Simulation summary

Formula	Symmetry	Case	Theory	Remark	Result	measured
B1 MgO	-	Mg-site vacancy (VMg)	HSE	-	zero-phonon line for electron capture in charge state -1 5.45 eV; relaxation energy for electron capture in charge state -1 1.25 eV; average phonon energy ⟨ħω⟩ for electron trapping at a defect of charge -1 65 meV; lower bound on the Huang–Rhys factor S for electron capture in charge state -1 19.3; classical activation energy for non-radiative electron capture by a centre of charge -1 3.54 eV; PL peak position for radiative electron capture by the -1 charge state 4.20 eV	-
Pb₁₅TiO₁₇	Pmm2, No. 25	at 300 K	r2SCAN+rVV10	-	phononic part of the thermal conductivity 3.7 W m-1 K-1; lattice contribution to thermal conductivity in the isotopically pure limit 3.7 W m-1 K-1; polycrystalline lattice thermal conductivity (100 nm grain size) 2.9 W m-1 K-1; lattice component of thermal diffusivity 1.9 mm²/s; isochoric heat capacity per unit volume 1.93 MJ/(m³ K); heat-capacity-weighted anharmonic linewidth-to-frequency ratio in percent 3.2	-
YCoTiI7	C2/m	-	r2SCAN+U+rVV10	-	theoretical density 5.07 g/cm3; ΔE vs. competing phases 87 meV per atom	-
GdSbI₆	C2, No. 5	-	r2SCAN+rVV10	-	layer exfoliation energy 11.7 meV/Å^2; exfoliation energy per unit area without the van der Waals term 2.08 meV/Å^2	-
InPO₄	Pnma, No. 62	-	r²SCAN	-	wavenumber ν̃ of the most intense IR line 932 1/cm; integrated IR intensity (strongest peak) 1017 km/mol; sum of IR intensities 4473 km/mol; highest LO frequency of the IR-active modes 1193 1/cm	-
CuS₂O₇	P1̄, No. 2	-	r²SCAN	-	first-neighbor distance r(S–O) 1.43 Å; first-neighbor distance r(Cu–O) 1.95 Å	-
Y₅GeS₄	I4/m, No. 87	-	r2SCAN+rVV10	-	theoretical density 4.91 g/cm3; ΔE vs. competing phases 1 meV per atom; cohesive energy 5.93 eV per atom; electronic density of states at the Fermi level N(E_F) 0.34 per eV per atom	-
SbSO	I4/mmm, No. 139	-	MS0	-	atomic volume 17.5 Å^3/atom	-
LiAlO₂	P4₁2₁2, No. 92	-	r²SCAN	-	theoretical density 2.63 g/cm3; ΔE vs. competing phases 11 meV per atom; cohesive energy 5.67 eV per atom	density = 2.55 g/cm³ (γ)
Ba₃LaInSe₆	R3̄c, No. 167	at 600 K	r2SCAN+rVV10	-	frequency ω at which the normalized cumulative κ_L reaches 50% 35 1/cm; frequency ω at which the normalized cumulative κ_L reaches 90% 107 1/cm	-
(103) Zr₂RhAu₃ surface	P4/mmm, No. 123	-	r²SCAN	-	γ_surf 1.25 J/m2	-
Mg₃Mn₃Se₄Te₂	P3m1, No. 156	+3% biaxial strain in the (0001) plane	GGA-PBEsol	not the ground state	lowest optical-branch frequency at the BZ center (negative for an imaginary mode) 22.97 1/cm	-
Er₅Ga₃/AlN(0001̄)	-	-	r2SCAN with HSE06 band edges	this method failed its lab check; 4f levels left out	E_c − E_F at the interface 1.97 eV; E_F − E_v at the interface 3.64 eV	-
FePd₂Cu₂	C2/m, No. 12	-	r²SCAN	-	plasma energy 5.78 eV; rms band velocity at the Fermi level 6.26 ×10⁵ m/s; bulk resistivity × electron mean free path 10.9 ×10⁻¹⁶ Ω m²; plasma frequency along the direction where it is lowest 5.53 eV; Drude plasma energy (maximum over directions) 5.95 eV; ρλ product along the best axis 9.88 ×10⁻¹⁶ Ω m²	-
BaGd₂O₄	Fd3̄m, No. 227	-	r²SCAN	-	bulk modulus B 107 GPa	-
AgCuGa₂O₄	P6̄m2, No. 187	Cu-site vacancy (VCu), in the growth that favours it most	r2SCAN with HSE06 band edges	-	formation energy E_f of the defect with charge 0 for a Fermi level at the top of the valence band 1.48 eV; formation energy E_f of the defect with charge -1 for a Fermi level at the top of the valence band 1.55 eV	-
VMo₂	Cmcm, No. 63	-	r²SCAN	-	V 3d partial density of states at the Fermi level per eV per V atom 0.57; Mo 4d partial density of states at the Fermi level per eV per Mo atom 0.34	-
SrZnSn	P6₃/mmc, No. 194	-	r2SCAN, with independent particles	-	film extinction coefficient at 365 nm 2.53; 365 nm refractive index (RI) of the film 2.47	-
Ni(NH2SO3)2·4H2O	P-1	-	r2SCAN+U+rVV10	-	on-site magnetic moment m_Ni 1.72 μ_B	-
TiN	Fm3̄m, No. 225	diffusion of interstitial B, rock-salt	r²SCAN	-	three-dimensional migration energy 1.06 eV	-
FeNi₂Cu	P4/mmm, No. 123	-	r²SCAN	-	atomic volume 11.1 Å^3/atom	-
D03 Fe₃Al	-	-	optB88-vdW	-	bulk modulus B 179 GPa	bulk modulus = 147 GPa (sound velocities)
CoPt₃Cu₄	C2/m, No. 12	-	r²SCAN	-	theoretical density 14.17 g/cm3; mean nearest-neighbour distance 2.602 Å; lattice parameter a 17.07 Å; cell length b 2.692 Å; lattice parameter c 4.598 Å; lattice parameter β (conventional cell) 94.84 deg	-
hexagonal Gd2O2S	P-3m1	-	HSE	-	computed smallest direct band-gap energy E_g,dir 4.31 eV	optical gap = 4.6 eV (roughly, at an unstated temperature)